Calculated properties

- HgZnC4N4S4 (I-4): PBEsol volume 20.9 Å³ per atom [experiment: volume 19.51 Å³/atom (293 K, diffraction)]
- BaI6O18Zr (P-1): r²SCAN volume 16.9 Å³ per atom [experiment: volume 16.63 Å³/atom (298 K, diffraction)]
- indium gallium aluminum phosphide (InGa3Al2P6) (P3m1): r²SCAN volume 21.2 Å³ per atom
- Ba-Mg-Al compound BaMgAl (I4/mmm), +2% uniaxial strain along [110]: PBEsol volume 31.1 Å³ per atom
- zinc chromium nitride (ZnCrN2) (P63mc): PET-OMat-S (machine-learned potential) volume 9.3 Å³ per atom
- InLi4O6Sb (C2): r²SCAN volume 10.0 Å³ per atom
- yttrium gold silicide (Y2Au3Si) (Fmmm): r²SCAN volume 21.1 Å³ per atom
- scandium zirconium nitride (Sc2ZrN2) (R-3m): HSE06+D3(BJ) volume 13.8 Å³ per atom